ordered Sc₂Mg₀.₅Zn₀.₅ (space group P4/mmm) / DFT-r2SCAN / volume: 22.4 Å³ per atom
AlGaHf (space group Cmmm) / DFT-r2SCAN / volume: 17.2 Å³ per atom
In₂Pt₂O₇ (space group Fd-3m) / DFT-r2SCAN / volume: 11.3 Å³ per atom
Zr (space group R-3m) / r2SCAN+D4 / volume: 23.4 Å³ per atom; vs experimental value: Zr (Im-3m): volume = 23.72 Å³/atom (diffraction)